Simulation summary

crystal	space group	case	measured	method	remark	result
MoO3 on MgAl2S4	-	-	-	r2SCAN+rVV10	unreliable, as it has next to no gap	interfacial binding energy (Eb) 11.45 meV/Å^2
ordered Hg0.5Zn0.5O	No. 166	-1.6% biaxial strain parallel to (10-10)	-	DFT-HSE06	doubtful: a label or description may not fit the structure that was computed	mean atomic volume 13.3 Å³/atom
Ca2MoO5	No. 5	n-type carriers	-	r2SCAN with spin–orbit coupling	The electrons are so heavy that they may hop rather than move in bands, which the calculation assumes	largest ratio of power factor to scattering time at 300 K 9.3 ×10¹⁰ W/(m K² s); largest ratio of power factor to scattering time at 600 K 10 ×10¹⁰ W/(m K² s); largest ratio of power factor to scattering time at 900 K 9.3 ×10¹⁰ W/(m K² s)
Ta3VRu2	No. 123	ruthenium-99 Mössbauer spectra	-	DFT-r2SCAN	-	δIS (Ru, rel. to Ru metal) -0.02 mm/s; electric quadrupole interaction parameter eQV_zz for ruthenium -0.32 mm/s; Vzz(Ru) -4.19 ×10²¹ V/m²; quadrupole asymmetry parameter for ruthenium 0.00
Zr6MnTe2 (0001) surface	No. 189	top layer Zr3Te2, then Zr3Mn and, on the other side, top layer Zr3Mn, then Zr3Te2	-	DFT-r2SCAN	-	mean surface energy γ 1.51 J m-2; average isotropic surface stress (positive = tensile) 0.6 N/m
Na7Al3O8	No. 2	holes in the valence band	-	HSE06 with spin–orbit coupling	The holes are so heavy that they may hop rather than move in bands, which the calculation assumes	largest ratio of power factor to scattering time at 300 K 2.8 ×10¹⁰ W/(m K² s); largest ratio of power factor to scattering time at 600 K 2.4 ×10¹⁰ W/(m K² s); largest ratio of power factor to scattering time at 900 K 2.7 ×10¹⁰ W/(m K² s)
La2CuAuAl6 (100) surface	No. 99	top layer LaCuAl3, then LaAuAl3 and, on the other side, top layer LaAuAl3, then LaCuAl3	-	DFT-r2SCAN	-	mean surface energy γ 1.33 J m-2; average isotropic surface stress (positive = tensile) 1.6 N/m
BaCu9Sn4	No. 140	-	-	DFT-r2SCAN	-	Vzz(Ba) -2.57 ×10²¹ V/m²; quadrupole asymmetry parameter for barium 0.00; modulus of the barium nuclear quadrupole coupling e²Qq/h 14.7 MHz; highest ν_NQR(Ba) 7.33 MHz; Vzz(Sn) 11.0 ×10²¹ V/m²; quadrupole asymmetry parameter for tin 0.48
BiFe2Cl8	No. 12	-	-	DFT-HSE06	-	computed bandgap energy 0.19 eV
B2 CoHf	-	-	volume 15.84 Å³/atom (diffraction)	optPBE-vdW	not the ground state	mean atomic volume 15.7 Å³/atom
BaCu4S4	I4/m	-	-	DFT-r2SCAN	-	mean atomic volume 18.8 Å³/atom
Ba3Sc2O5F2	No. 139	for T = 300 K	-	DFT-r2SCAN	-	third-order anharmonic force in classically sampled thermal configurations as a percent of the harmonic force 15; four-phonon percentage of the total scattering rate of heat-carrying phonons 14; percentage of κ_lat carried by phonon coherences 10